Formula  Symmetry  Method  Remark  Result  experiment
Fe4Co3Al14  P4/mnc, no. 128  DFT (r2SCAN)  the magnetic order is undecided  maximum local magnetic moment 2.25 μ_B; saturation magnetisation μ_0M_s 0.38 T; magnitude of the spin polarization at the Fermi level 24 %; energetic preference for ferromagnetism over the lowest-lying alternative ordering 2.7 meV per magnetic atom  -
TaMoO4  P-421m, no. 113  r2SCAN+U  -  maximum local magnetic moment 1.72 μ_B; saturation magnetisation μ_0M_s 0.00 T; energetic preference for ferromagnetism over the lowest-lying alternative ordering -8.1 meV per magnetic atom  -
KNaRuO4  Pna21, no. 33  DFT (r2SCAN)  -  maximum local magnetic moment 0.82 μ_B; saturation magnetisation μ_0M_s 0.00 T; energetic preference for ferromagnetism over the lowest-lying alternative ordering -31 meV per magnetic atom  -
Co2Ni3In  Cmmm, no. 65  DFT (r2SCAN)  the magnetic order is undecided  maximum local magnetic moment 1.95 μ_B; saturation magnetisation μ_0M_s 0.82 T; magnitude of the spin polarization at the Fermi level 48 %  -
ZnPdScF7  P21/c, no. 14  DFT (r2SCAN)  -  maximum local magnetic moment 1.38 μ_B; saturation magnetisation μ_0M_s 0.00 T; energetic preference for ferromagnetism over the lowest-lying alternative ordering -72.9 meV per magnetic atom  -
Zn3Cr3O8  R-3m  DFT (r2SCAN)  -  maximum local magnetic moment 2.23 μ_B; saturation magnetisation μ_0M_s 0.64 T; magnitude of the spin polarization at the Fermi level 100 %; energetic preference for ferromagnetism over the lowest-lying alternative ordering 11 meV per magnetic atom  -
InAlSn3N4  P3m1  r2SCAN+rVV10  the magnetic order is undecided  maximum local magnetic moment 0.29 μ_B; saturation magnetisation μ_0M_s 0.04 T; magnitude of the spin polarization at the Fermi level 39 %; energetic preference for ferromagnetism over the lowest-lying alternative ordering 0.0 meV per magnetic atom  -
CoSnF4  P21/c  r2SCAN+U+rVV10  -  maximum local magnetic moment 2.63 μ_B; saturation magnetisation μ_0M_s 0.00 T; energetic preference for ferromagnetism over the lowest-lying alternative ordering -10.2 meV per magnetic atom  -
CoPdTiO6  P312, no. 149  r2SCAN+U  -  maximum local magnetic moment 0.91 μ_B; saturation magnetisation μ_0M_s 0.00 T; energetic preference for ferromagnetism over the lowest-lying alternative ordering -7.8 meV per magnetic atom  -
spinel MnCr2S4  Fd-3m, no. 227  DFT (r2SCAN)  -  maximum local magnetic moment 4.14 μ_B; saturation magnetisation μ_0M_s 0.54 T; energetic preference for ferromagnetism over the lowest-lying alternative ordering -5 meV per magnetic atom  ordered moment 4.7 μB (powder, for Mn, 4.2 K, neutron diffraction), saturation moment per atom 0.171 μB (spinel, 1.5 K, extrapolated to zero field, magnetization)
LiTi3Te6  P-3m1, no. 164  r2SCAN+rVV10  the magnetic order is undecided  maximum local magnetic moment 0.51 μ_B; saturation magnetisation μ_0M_s 0.04 T; magnitude of the spin polarization at the Fermi level 61 %; energetic preference for ferromagnetism over the lowest-lying alternative ordering -1 meV per magnetic atom  -
GdTa3O9  P21/m, no. 11  r2SCAN+rVV10  -  maximum local magnetic moment 6.89 μ_B; saturation magnetisation μ_0M_s 0.00 T; energetic preference for ferromagnetism over the lowest-lying alternative ordering -1 meV per magnetic atom  -